First-principles data

Calculations on Au2CdSnSeTe3 in Cm, monoclinic with vdW-DF3-opt2 (remark: doubtful: the cells may differ in a second way, such as a distortion that only some of them made, so their differences needn't come from the stated change) yield a mean atomic volume of 31.7 Å3/atom.
With r2SCAN meta-GGA, we obtain for ZrTa2Pd3Zn6 in Imm2, orthorhombic a mean atomic volume of 15.4 Å3/atom.
Calculations on ScRuPdAl in F-43m, cubic with r2SCAN meta-GGA yield a mean atomic volume of 15.1 Å3/atom.
Calculations on Mn2CoAl2B2 in Cmmm, orthorhombic with r2SCAN meta-GGA yield a mean atomic volume of 10.1 Å3/atom.
Calculations on C10H12MoO2S4 in P-1 with r2SCAN+rVV10 yield a mean atomic volume of 12.0 Å3/atom.
Calculations on SbInTe2 in R-3m, rhombohedral with DFT (PBEsol) yield a mean atomic volume of 30.8 Å3/atom.
Calculations on Y2Cu7Al12 in P-3, trigonal with r2SCAN meta-GGA yield a mean atomic volume of 15.9 Å3/atom.
Calculations on TiMnGaC in P-3m1, trigonal with r2SCAN meta-GGA yield a mean atomic volume of 12.5 Å3/atom.
Calculations on Sc3MgN in Cm, monoclinic with r2SCAN meta-GGA yield a mean atomic volume of 19.1 Å3/atom.
Calculations on In2ZrI6 in R-3, rhombohedral with r2SCAN+rVV10 yield a mean atomic volume of 39.9 Å3/atom.
Calculations on Ti2W2CN3 in Pmm2 with r2SCAN meta-GGA yield a mean atomic volume of 10.1 Å3/atom.
Calculations on Sr3Ti6Ta2O21 in P6_3/mcm, hexagonal with r2SCAN+U yield a mean atomic volume of 12.4 Å3/atom.
Calculations on C40 WSi2 with DFT-LDA yield a mean atomic volume of 13.2 Å3/atom. In experiments on WSi2 (I4/mmm), the volume is 13.48 Å³/atom (diffraction).
Calculations on beta-AuSe with r2SCAN+D3(BJ)-ATM+SOC yield a mean atomic volume of 23.9 Å3/atom. In the lab, AuSe (C2/m) shows a volume of 23.02 Å³/atom (diffraction).
Calculations on CaZnGe in P6_3/mmc, hexagonal with r2SCAN meta-GGA yield a mean atomic volume of 21.6 Å3/atom.
Calculations on hessite (Ag2Te) with r2SCAN+rVV10 yield a mean atomic volume of 23.6 Å3/atom. In experiments on it, the volume is 22.56 Å³/atom (297 K, diffraction).